Simulation summary

ordered MgSe$_{0.2}$S$_{0.8}$ (#139), H$_{\mathrm{i}}$
functional: r²SCAN with HSE06 band edges
unpaired electrons (charge +1): 0.00
unpaired electrons (charge 0): 1
unpaired electrons (charge -1): 0.00

CrNiIr (#44)
functional: r²SCAN+SOC
orbital moments (spins along c, Cr): 0.059 μB
orbital moments (spins along c, Ni): 0.017 μB

BaMnAsF (#129)
functional: r²SCAN shifted to the HSE06 gap
calculated onset above band gap: 0.01 eV
onset of direct absorption at 10 per μm: 2.62 eV
direct absorption at 589 nm: 5.8 per μm
efficiency of an ideal solar cell 0.5 μm thick by direct absorption: 25.1 %

HfZr$_2$B$_6$ (#191)
functional: r2SCAN meta-GGA
phonon-limited resistivity at 300 K: 5 μΩ cm

KNaSi$_2$O$_5$(0 1 1) (#14)
functional: r²SCAN+rVV10
surface energy: 0.7 J/m²

Mg$_4$In$_7$Bi (#12)
functional: r2SCAN meta-GGA
permittivity at 633 nm (ε1): -35
permittivity at 633 nm (ε2): 24

SrNiAgGe (P4/nmm)
functional: r2SCAN meta-GGA
formation energy: -0.3 eV per atom

CoNi3Si8 (Pm-3m), Co 2p3/2 core level
functional: HSE06 hybrid DFT
binding energy from the Fermi level: 777.46 eV

ScHf3P4 (Pm-3m)
functional: r²SCAN+rVV10
density: 8.20 g/cm³
cohesive energy: 6.30 eV/atom
states at Fermi level: 0.36 per eV per atom

YH2Br (P-3m1), at 300 K
functional: r²SCAN+rVV10
frequency below which heat is carried in 100 nm grains (50%): 90 cm-1
frequency below which heat is carried in 100 nm grains (90%): 187 cm-1

ordered Sn$_{0.1}$Ge$_{0.1}$Si$_{0.8}$ (#44)
functional: PET-OMat-S (machine-learned potential)
volume: 22 Å³ per atom

FeF4 (P212121)
functional: r²SCAN+U
electron mass (along c): 5.1 m_e
electron mass (along a): 16 m_e
electron mass (along b): 30 m_e

M'-type YTaO$_4$, electron transport
functional: HSE06+SOC
highest power factor over relaxation time (300 K): 11 ×10¹⁰ W/(m K² s)
highest power factor over relaxation time (600 K): 23 ×10¹⁰ W/(m K² s)
highest power factor over relaxation time (900 K): 30 ×10¹⁰ W/(m K² s)

CoGa2O5 (Pnnm)
functional: r²SCAN+U
density: 4.62 g/cm³
energy above competing phases: 168 meV/atom

Se (R-3m), at 2 GPa
functional: r²SCAN+D4
volume: 25 Å³ per atom
observed: Se (P21/c) at ambient pressure: volume = 28.47 Å³/atom (173 K, diffraction)

MgVSiO5 (P1)
functional: r²SCAN+U and HSE06
remark: signs depend on the cell's orientation
piezoelectric stress coefficient (e11): -0.37 C/m²
piezoelectric stress coefficient (e12): 0.22 C/m²
piezoelectric stress coefficient (e13): -0.66 C/m²
piezoelectric stress coefficient (e14): 0.35 C/m²
piezoelectric stress coefficient (e15): 0.05 C/m²
piezoelectric stress coefficient (e16): 0.29 C/m²